DFT results

[r2SCAN meta-GGA] Al1 Ni6 Zn2 (P-62m): resistivity times mean free path along worst axis = 13.2 ×10⁻¹⁶ Ω m²
[GGA-PBEsol] wurtzite cadmium monosulfide (P6₃mc), applied [0001]–[1-100] shear of +2.25%: lowest optical phonon at the zone centre (negative if imaginary) = 43.11 cm⁻¹, mean lattice thermal conductivity at 300 K = 12.79 W/(m K), lattice thermal conductivity across the c axis at 300 K = 12.64 W/(m K), lattice thermal conductivity along the c axis at 300 K = 13.07 W/(m K), mean lattice thermal conductivity at 300 K with a single isotope of each element = 13.41 W/(m K); vs expt.: unstrained CdS (P63mc): thermal conductivity 16 W/(m K) (300 K), thermal conductivity 20 W/(m K) (along c, 300 K); unstrained CdS (greenockite, P63mc): thermal conductivity 14 W/(m K) (in the basal plane)